Calculated properties

When CaIn8 (Fmmm) is calculated with r2SCAN meta-GGA, the ΔHf is -0.2 eV/atom.
When natrite (sodium carbonate) is calculated with r2SCAN meta-GGA, the ΔHf is -1.9 eV/atom. Experimentally, it has a formation enthalpy of -1129.2 kJ/mol (monoclinic, 298 K).
When Ca2ZnSi3 (Imm2) is calculated with r2SCAN meta-GGA, the ΔHf is -0.5 eV/atom.
We ran DFT (PBEsol) on δ-TiCu and found that its ΔHf is -0.1 eV/atom. In experiments on TiCu (P4/nmm), the formation enthalpy is -22.2 kJ/mol (powder, calorimetry).
We ran r²SCAN+rVV10 on cubic LiAg3TiSe4 (P-43m, #215) and found that its ΔHf is -0.7 eV/atom.
When monoclinic Na4Fe3O7 (C2, #5) is calculated with r²SCAN+U, the ΔHf is -1.5 eV/atom.
We ran r²SCAN+rVV10 on hexagonal Ba4Ti3SnO12 (P63mc, #186) and found that its ΔHf is -3.3 eV/atom.
When KGeSiH (P3m1) is calculated with r2SCAN meta-GGA, the ΔHf is -0.2 eV/atom.
When hexagonal BiSc4Te3 (P-6m2, #187) (spin-unpolarized) is calculated with r2SCAN meta-GGA, the ΔHf is -1.2 eV/atom.
When tetragonal SrPd2Si2 (I4/mmm, #139) is calculated with r2SCAN meta-GGA, the ΔHf is -0.8 eV/atom.
When PbZrW2S6 (P63/m) is calculated with r2SCAN meta-GGA, the ΔHf is -1.0 eV/atom.
When a two-dimensional structure of monoclinic TaZrS4 (P2/m, #10) (1L nanosheet) is calculated with PBE+D3(BJ), the ΔHf is -1.3 eV/atom.